* In3Sn4P3Se4 (space group P1): r2SCAN calculated density 5.41 g cm⁻³, ΔE vs. competing phases 61 meV per atom, atomisation energy per atom 3.25 eV atom⁻¹
* PtAl2 (space group Fm-3m), on the lattice of PtSn2: PBEsol+SOC DOS within ~0.2 eV of E_F 0.472 states/eV per atom, average electron speed at the Fermi level 8.751 10⁵ m/s
* Cu₂MgS₂ (space group I4̄2d): HSE06 computed minimum direct band gap 3.00 eV, calculated density 3.46 g cm⁻³
* Tm₆AuSiN₂ (space group R32): r2SCAN calculated density 10.72 g cm⁻³, N(E_F) 0.398 per eV per atom
* CsGaS₃ (space group P2₁/c): r2SCAN+rVV10 magnetization M 0.0 μB per atom
* Ba₃CdO₄ (space group Pm3̄m): PBE+D3 bulk modulus B 72 GPa
* delafossite CuInO₂: PBEsol polycrystalline shear modulus in the Voigt-Reuss-Hill approximation 36.67 GPa, E_VRH 100.8 GPa, elastic stiffness c11 177.7 GPa, elastic stiffness c12 77.67 GPa, elastic stiffness c13 109.0 GPa, elastic stiffness c33 337.1 GPa
* ScOF (space group Fddd): r2SCAN calculated density 3.81 g cm⁻³, atomisation energy per atom 6.62 eV atom⁻¹
* Pt₄AgCdP (space group P4/mmm): PBEsol E_form -0.3 eV atom⁻¹
* TaMo₂CN₂ (space group P6̄m2): rVV10 atomic volume 11 Å^3/atom
* Ca₅Ge₅H₂Br₁₄ (space group P3m1): vdW-DF-cx atomic volume 29 Å^3/atom
* Hf₂W₂AlC₃ (space group P3̄m1), neutral Al vacancy, 48-atom cell, from the pure elements: PBE defect formation energy 2.5 eV
* Sr₂ZrSnO₆ (space group I4/m): PBEsol E_form -2.9 eV atom⁻¹
* Ca₃Tl₅ (space group Cmcm): r2SCAN+rVV10 calculated density 8.50 g cm⁻³, ΔE vs. competing phases -2 meV per atom, atomisation energy per atom 2.72 eV atom⁻¹, N(E_F) 0.39 per eV per atom
* Ca₃PbS₄ (space group Pm3̄m): PBEsol calculated density 4.049 g cm⁻³, ⟨d_NN⟩ 2.859 Å, a 5.717 Å, Ca–neighbour distance averaged over the 6 closest atoms 2.859 Å, Pb–neighbour distance averaged over the 6 closest atoms 2.859 Å
* NaBaCoH₆ (space group F4̄3m): r2SCAN magnetization M 0.0 μB per atom
* VSiC₂ (space group P6₃mc): PET-MAD-S 1.6 (machine-learned potential) E_form -0.1 eV atom⁻¹
* Na3OI (space group Pm-3m): PBEsol calculated density 3.451 g cm⁻³, ⟨d_NN⟩ 2.529 Å, a 4.672 Å, mean Na-site bond distance (CN = 2) 2.336 Å [observed: a = 4.689 Å (295 K, powder X-ray diffraction)]
* rocksalt CaSe (space group Fm3̄m), -2% biaxial strain in the (001) plane: PBEsol wavenumber of the lowest-lying optical phonon at the Brillouin zone centre (negative if imaginary) 168.7 cm-1, orientation-averaged phonon thermal conductivity at 300 K 18.46 W m-1 K-1, 300 K lattice thermal conductivity (LTC) transverse to the c axis 20.30 W m-1 K-1, c-axis κ_lat at 300 K 14.80 W m-1 K-1, average lattice thermal conductivity of the isotopically pure crystal at 300 K 20.12 W m-1 K-1
* CsCl-type YRh: r2SCAN (remark: doubtful) Drude plasma energy ħω_p averaged over directions 4.584 eV
* WO3 (space group P4/nmm): r2SCAN computed minimum direct band gap 0.93 eV [observed: WO3 (P21/c): smallest direct gap 3.5 eV (direct optical gap, photoelectrochemical)]
* PdSn (space group P6₃/mmc): r2SCAN wavenumber of the lowest-lying optical phonon at the Brillouin zone centre (negative if imaginary) 105.1 cm-1
* GaGeSiP (space group R3m): r2SCAN electronic part of the relative permittivity (ε_el) 11.42, lowest Γ-point optical vibrational wavenumber 83 cm-1, top of the phonon spectrum at Γ with the LO–TO correction applied 479 cm-1, Pekar factor 1/ε_∞ − 1/ε_0 0.0073
* gamma-Sr₂GeSe₄: PBEsol calculated density 4.74 g cm⁻³ [observed: density 4.66 g/cm³ (orthorhombic, calculated from lattice parameters)]